DFT results

Ca5Cu in P4/mmm by DFT (r2SCAN) → cohesive energy 2.37 eV/atom, crystal density 2.06 g/cm³
C$_{10}$H$_{16}$Cl$_2$N$_4$O$_8$ in P$\bar{1}$ by r²SCAN+rVV10 → K/μ 2.54, longitudinal elastic wave velocity (v$_l$) 3.95 km/s, transverse elastic wave velocity v$_t$ 2.01 km/s, mean acoustic wave velocity 2.25 km/s, Debye temperature 320 K, glass limit of κ$_{lat}$ 1.0 W m⁻¹ K⁻¹
NaTbP$_2$S$_6$ in P$\bar{1}$ by DFT (r2SCAN) → one-dimensional rms displacement of Na atoms at 298 K 0.207 Å, one-dimensional rms displacement of Tb atoms at 298 K 0.106 Å, one-dimensional rms displacement of P atoms at 298 K 0.101 Å, one-dimensional rms displacement of S atoms at 298 K 0.120 Å
Sr$_7$Y$_6$SeF$_{30}$ in R$\bar{3}$ by DFT (r2SCAN) → shear modulus 47.1 GPa, Young's modulus 121 GPa, negative ratio of transverse to axial strain 0.28, crystal density 5.01 g/cm³, inverse volume compressibility 93.5 GPa, universal elastic anisotropy index 0.16
Li$_2$Sb in P$\bar{6}$2c by DFT (r2SCAN) → Sb-5s N(E$_F$) per eV per Sb atom 0.007, Sb-5p N(E$_F$) per eV per Sb atom 0.44
Ba$_2$ZrSnO$_6$ in Fm$\bar{3}$m by DFT (r2SCAN) → energy separation between the two highest valence bands 0.00 eV
BaSr$_2$ZnSi$_2$O$_8$ in P$\bar{3}$m1, -0.75% biaxial strain in the (11-20) plane by DFT-PBEsol → elastic strain energy 1.044 meV/atom, half-trace of the in-plane stress tensor (compression negative) -1.740 GPa
CaSc2O3F in Cmcm by DFT-PBEsol → average volume per atom 11.9 Å^3/atom
MgAlH$_5$ in P2$_1$/c by hybrid DFT (HSE06) → calculated E$_g$ (direct) 3.87 eV
BaSiN$_2$ in Pnma by DFT (r2SCAN) → calculated E$_g$ (direct) 2.36 eV; vs experiment: BaSiN2 (Cmce): optical gap 4.1 eV (roughly, at an unstated temperature)
Sr$_2$MgPd$_3$Al$_4$ in P$\bar{4}$m2 by DFT (r2SCAN) → bulk resistivity times mean free path along the axis where the product is largest 23.0 ×10⁻¹⁶ Ω m²
Mg$_2$IrAg$_2$ in I4/mmm by DFT (r2SCAN) (remark: metallic, and in good metals electrons carry most of the heat) → electron thermal conductivity k$_e$ at 300 K (WF law) 120 W m⁻¹ K⁻¹, K/μ 2.16, longitudinal elastic wave velocity (v$_l$) 4.19 km/s, transverse elastic wave velocity v$_t$ 2.24 km/s, mean acoustic wave velocity 2.50 km/s, Debye temperature 293 K, glass limit of κ$_{lat}$ 0.75 W m⁻¹ K⁻¹
Li4Cu3AcF12 in Im-3 by r²SCAN+U → ⟨q$_{Bader}$⟩(Li) 0.91 e, ⟨q$_{Bader}$⟩(Cu) 1.22 e, ⟨q$_{Bader}$⟩(Ac) 2.47 e, ⟨q$_{Bader}$⟩(F) -0.81 e
NiRu$_2$Al$_3$ in P4/mmm, 99Ru Mössbauer spectrum by DFT (r2SCAN) → Ru isomer shift relative to Ru metal -0.39 mm/s, Ru quadrupole interaction eQV_zz 0.08 mm/s, principal EFG component V$_{zz}$ at the Ru site 1.01 ×10²¹ V/m², electric field gradient asymmetry η at the ruthenium nucleus 0.00
1T-NbTe2 in P-3m1 by r²SCAN+rVV10 → crystal density 7.05 g/cm³, signed distance to the hull of all other phases (positive above) 33 meV/atom, cohesive energy 4.40 eV/atom, total DOS at the Fermi energy 0.58 per eV per atom; vs experiment: NbTe2 (hexagonal): density 7.6 g/cm³ (298 K)
Ti$_3$Se in P4$_2$/n by DFT (r2SCAN) → average volume per atom 16.2 Å^3/atom
Ca$_2$AgBiSe$_4$ in P2/m by r²SCAN+rVV10 → calculated E$_{gap}$ 1.11 eV
L10 TaIr by optB88-vdW → lowest zone-centre optic mode frequency (negative when imaginary) 117.2 cm^-1
C$_8$H$_{12}$ClNO$_2$ in Cc by r²SCAN+rVV10 → energy separation between the two highest valence bands 0.00 eV
In$_4$As$_3$P in P$\bar{4}$3m by r²SCAN+rVV10 → shortest In–P distance 2.57 Å, shortest In–As distance 2.63 Å
Ca2Au6Ge3 in P-62m by PBEsol + spin-orbit coupling → energy of the highest-frequency phonon mode 29 meV
CuCoSnS$_4$ in Imma, at 600 K by DFT (r2SCAN) → median mean free path of heat carriers 57 nm, v$_{median}$ of heat-carrying phonons 2.9 km/s, median lifetime of heat-carrying phonons 17 ps
AgInZrSe$_3$ in P2$_1$/m by r²SCAN+rVV10 → b-axis electron effective mass 0.61 m_e, conduction-band effective mass at 6° from [101] 3.4 m_e, conduction-band effective mass at 12° from [10$\bar{1}$] 20 m_e
Rb$_4$Y$_3$PaSe$_8$ in R$\bar{3}$m by r²SCAN+rVV10 → Y-4d N(E$_F$) per eV per Y atom 0.73, Pa-6d N(E$_F$) per eV per Pa atom 0.84, Pa-5f N(E$_F$) per eV per Pa atom 2.42, Se-4p N(E$_F$) per eV per Se atom 0.046
ε-Fe$_2$N in P$\bar{3}$1m by DFT (r2SCAN) (remark: In frozen waves, with the same functional and other k-points, the mode nearest to the one at 231 cm⁻¹ lies at 216, so that frequency is doubtful; In frozen waves, with the same functional and other k-points, the mode nearest to the one at 572 cm⁻¹ lies at 600, so that frequency is doubtful) → dω_max/dP 4.7 cm-1/GPa, mode Grüneisen parameter γ(ω$_{max}$) 1.38, lowest mode Grüneisen constant from 50 cm-1 upwards 0.6, bulk modulus (K) 169 GPa; vs experiment: Fe2N (ζ, Pbcn): bulk modulus 162 GPa
ZrSnPtS$_6$ in P3m1 by HSE06+D3(BJ) → lowest zone-centre optic mode frequency (negative when imaginary) 31.20 cm^-1
LuWF6 in Fm-3m by DFT-PBEsol → bulk modulus B$_0$ 98 GPa
Ba$_2$NiCuN in P4/mmm by DFT (r2SCAN) → interband ε$_2$ at 3 eV 8.7, interband ε$_2$ at 5 eV 3.1
In3Ga3N2P2As2 in P1 by r²SCAN+SOC (remark: doubtful: it includes the strain energy of another functional's geometry) → mixing energy relative to Ga$_3$NPAs and In$_3$NPAs in the Cm structure 63.21 meV/atom
Dy3SnC in Pm-3m by DFT (r2SCAN) → interband ε$_2$ at 3 eV 11, interband ε$_2$ at 5 eV 6.2
Ni$_6$CuAgAl$_4$ in I4/mmm by PET-OMat-S (machine-learned potential) → Hill shear modulus 41.98 GPa, modulus of elasticity (Hill average) 115.3 GPa, maximum zone-centre vibrational frequency of the computational cell 362.2 cm^-1, mixing energy relative to Ni$_3$CuAl$_2$ and Ni$_3$AgAl$_2$ in the P4/mmm structure 21.26 meV/atom, Poisson's ratio (Voigt–Reuss–Hill average) 0.374, aggregate compressional wave velocity V$_P$ 5.404 km/s
Ba2Au6Tl5In in Pm by DFT (r2SCAN) → ΔH$_f$ -0.41 eV/atom